| Compound | Symmetry | System | Functional | Remark | Result | measured |
|---|---|---|---|---|---|---|
| AgCoSc₂ | P4/mmm, No. 123 | - | r²SCAN | - | largest on-site spin moment (sphere-integrated) 1.39 μB | - |
| AlGa₄Ag₃La₂ | P-4m2, No. 115 | - | r²SCAN | - | width of the photon-energy range with hyperbolic dispersion 0.00 eV; ⟨ε2^inter⟩ (800–2500 nm) 30 | - |
| Sn₃Zn₃Cu₆Se₄S₈ | Cm, No. 8 | - | r²SCAN+SOC | - | spin-orbit-induced spin splitting in the valence band 1 meV; k-linear spin-splitting coefficient of the valence band 0.18 eV Å; conduction-band spin splitting 13 meV; coefficient α of the linear-in-k spin splitting in the conduction band 0.78 eV Å | - |
| Sc₄C₂SbTe | P-6m2, No. 187 | - | r²SCAN | - | mean Bader charge on scandium atoms 1.67 e; mean Bader charge on carbon atoms -2.24 e; mean Bader charge on antimony atoms -1.09 e; mean Bader charge on tellurium atoms -1.10 e | - |
| FeMnB₂ | Amm2, No. 38 | - | PBEsol+DMFT at 600 K with a fixed double counting | - | magnetic-ion contribution to the states at the poorer edge of the DMFT gap (0 if there is no gap or a wide band sets it) 0.00 % | - |
| GaTi₂C MAX phase | - | - | r²SCAN+DMFT at 600 K with a fixed double counting, paramagnetic | - | DMFT gap in the paramagnetic phase 0.0 eV; mass enhancement m*/m from DFT+DMFT 1.12; electronic specific heat coefficient γ per formula unit from dynamical mean-field theory 3.0 mJ/(mol K²); largest equal-time local moment ⟨m_z²⟩^(1/2) from dynamical mean-field theory (DMFT) 1.53 μB; maximum persistent local magnetic moment along one axis in the paramagnetic state (DMFT) 0.06 μB | - |
| PbHgRb₂ | Cmcm, No. 63 | - | r²SCAN | - | theoretical spin-orbit-corrected direct band-gap energy 0.53 eV | - |
| Al₂Ca₃O₆ | I4/mmm, No. 139 | La_Ca defect, crystallographic site 4e, x/a = 0, y/b = 0, z/c = 0.18 | r²SCAN with HSE06 band edges | - | donor level (+/0) above Ev 3.55 eV; donor level (+/0) below Ec 0.65 eV; acceptor level (0/−) above Ev 4.00 eV; acceptor level (0/−) below Ec 0.21 eV | - |
| Al₂S₃ | I4₁/amd, No. 141 | P_S defect, Wyckoff position 16h (0, 0.02, 0.41), at the chemical potential limit most favourable to the defect | r²SCAN with HSE06 band edges | further charges may be stable | formation energy with the Fermi level at midgap 1.02 eV | - |
| C₄H₈BNaO₄ | C2/c, No. 15 | - | r²SCAN+rVV10 shifted to the HSE06 gap | - | long-wavelength refractive index 1.53; high-frequency relative permittivity 2.33; refractive index n (λ = 589 nm) 1.54; birefringence in the long-wavelength limit 0.063; birefringence at 589 nm 0.065; Abbe's number 78 | - |
| Re₂HgO₈ | P-3, No. 147 | - | HSE06 | - | theoretical minimum direct energy gap 4.52 eV; theoretical band gap with SOC 4.33 eV; theoretical spin-orbit-corrected direct band-gap energy 4.44 eV | - |
| Fm-3m PbSe(111) on R-3c Ga2O3(0001) | - | - | r²SCAN+rVV10 with HSE06 band edges | - | valence band discontinuity ΔEv (positive if higher in PbSe) 3.54 eV | - |
| ordered Ba₀.₂Sr₀.₈O | C2/m, No. 12 | - | GW (G0W0@r²SCAN) | - | theoretical minimum direct energy gap 5.17 eV; quasiparticle renormalization factor Z at the VBM 0.76; Z(CBM) 0.85; theoretical band gap with SOC 5.08 eV; theoretical spin-orbit-corrected direct band-gap energy 5.13 eV | - |
| Sn2Ge2SSe3 | Pm | - | rVV10 | - | hole eff. mass (directional harmonic avg.) 0.398 m_e; arithmetic mean of the Voigt and Reuss shear moduli 15.80 GPa; E_VRH 40.17 GPa; Poisson's ratio (Voigt–Reuss–Hill average) 0.271 | - |
| RhTi₄C₂Se | P-6m2, No. 187 | - | r²SCAN | - | interband ε2 at 3 eV 18; interband ε2 at 5 eV 11 | - |
| post-perovskite MgGeO₃ | Cmcm, No. 63 | Mgᵢ defect, under the most favorable growth conditions for the defect | r²SCAN with HSE06 band edges | - | formation energy with the Fermi level at midgap 4.35 eV | - |
| PaFeSb | F-43m | - | r²SCAN | - | compression modulus 103 GPa | - |
| BiYLa(100) surface | P4/nmm, No. 129 | thickness t = 6.9 Å | HISS | - | theoretical band-gap energy 0.00 eV | - |
| monolayer Sb2Te3 on CoSi2(110) | - | - | r²SCAN+rVV10 | the sheet didn't stay whole | unrelaxed work of separation W_sep 0.959 J/m^2; vertical distance between the monolayer and the surface 2.47 Å; work function Φ of the contact 5.01 eV; vacuum level (VL) shift due to the added sheet -0.478 eV | - |
| ordered Al₂CSe₀.₅S₀.₅(101) surface | I-4, No. 82 | - | r²SCAN | - | surface energy σ 1.52 J/m^2 | - |
| Al₂GaPd₂Ba | Cmcm, No. 63 | - | r²SCAN | - | ε′(633 nm) -2.0; ε″(633 nm) 19 | - |
| Ga₃MnZr₄ | Pmm2, No. 25 | - | r²SCAN | - | mean Bader charge on zirconium atoms 1.28 e; mean Bader charge on manganese atoms -0.98 e; mean Bader charge on gallium atoms -1.38 e | - |
| ZnSiF6 | R-3 | at 300 K | r²SCAN | - | third-order force as a percentage of the second-order force for classical thermal displacements 14; Γ_4ph as a percentage of Γ_total for heat-carrying phonons 12; 100 × κC/(κP + κC) 5 | - |
| alpha-quartz SiO₂ | P3₂21, No. 154 | (B_Si + N_O) complex | PBE0 | - | donor level (+/0) above Ev 2.83 eV; acceptor level (0/−) above Ev 3.79 eV; double acceptor level (−/2−) above Ev 6.14 eV | - |
| MgHg2S3 | Imm2 | interstitial Hg | HSE06 | further charges may be stable | double donor level (2+/+) above Ev 1.50 eV; double donor level (2+/+) below Ec 0.04 eV; donor level (+/0) above Ev 1.53 eV; donor level (+/0) below Ec 0.01 eV | - |
| BaCuAs | I41md | (110) surface, 9.4 Å film | MACE-MPA-0 (machine-learned potential) | - | surface energy σ 0.55 J/m^2 | - |
| Zn₂CuZr | Cmcm, No. 63 | - | r²SCAN | metallic, and in good metals electrons carry most of the heat | bulk modulus divided by modulus of rigidity 2.17; longitudinal sound velocity vL 5.14 km/s; transverse acoustic velocity 2.74 km/s; Debye sound velocity vD 3.07 km/s; TD 367 K; minimum lattice contribution to the thermal conductivity 0.96 W/m·K | - |
| wurtzite ZnO | P63mc | Ga on Zn's site next to Sn on Zn's site | HSE06 | - | transition level (3+/+) above Ev 2.02 eV; transition level (3+/+) below Ec 0.51 eV | - |
| Zn contact to c-BN(001) | - | - | r²SCAN with HSE06 band edges | this method failed its lab check | Ec − EF at the interface 3.62 eV; EF − Ev at the interface 2.16 eV | - |
| SrN₂I₂ | C2/m, No. 12 | - | r²SCAN+rVV10 | - | N NQCC (absolute value) 5.70 MHz; highest pure quadrupole resonance frequency of nitrogen 4.27 MHz; I-site Vzz -2.36 ×10²¹ V/m²; quadrupole asymmetry parameter for iodine 0.06; I NQCC (absolute value) 39.3 MHz; highest pure quadrupole resonance frequency of iodine 11.8 MHz | - |
| Fe₅DyB₂(100) surface | Immm, No. 71 | - | r²SCAN | - | surface energy σ 2.36 J/m^2 | - |
| MoNb₃ | Fm-3m, No. 225 | spin-orbit: if heavy | linear response in r²SCAN | - | EPC constant λ 0.85 | MoNb3 (alloy, Im-3m): electron–phonon coupling constant 0.573 (by McMillan's formula, McMillan formula) |